LDA gives a sheet of 2H-WTe2 (space group P63/mmc) (3 layers) a cleavage energy of 0.4 J m⁻².
WC predicts that rutile ZnF$_{2}$ has a cell volume per atom of 11 A^3/atom. Measurements on it find a volume of 11.55 Å³/atom (diffraction).
r2SCAN+rVV10 predicts that Ta9B3As5Te2 (space group P3m1) has an area-normalized exfoliation energy of 26.6 meV/Å^2.
r²SCAN gives GdBi2O4F (space group P2/m) a crystallographic density D$_{x}$ of 8.68 g/cc, an E$_{hull}$ (compound itself excluded from the hull) of 11 meV atom⁻¹ and a cohesive energy of the solid of 4.94 eV atom⁻¹.
GGA-PBEsol gives LuScGaN3 (space group I4mm) a hole conductivity effective mass (directional harmonic mean) of 0.335 m_0.
r2SCAN+rVV10 gives triclinic CsVSe$_{2}$ (space group P$\bar{1}$, No. 2) a maximum on-site magnetic moment of 1.50 μB, a magnetisation μ$_{0M}$ of 0.00 T and an energetic preference for ferromagnetism over the lowest-lying alternative ordering of -34 meV per magnetic atom.
r²SCAN gives B2 OsSi (remark: doubtful) a DOS within ~0.2 eV of E$_{F}$ of 0.128 states/eV per atom.
r²SCAN gives Yb2NiAg2Zn4 (space group Cm) a crystallographic density D$_{x}$ of 9.48 g/cc, an E$_{hull}$ (compound itself excluded from the hull) of 26 meV atom⁻¹, a cohesive energy of the solid of 2.56 eV atom⁻¹ and a total DOS at the Fermi energy of 0.77 per eV per atom.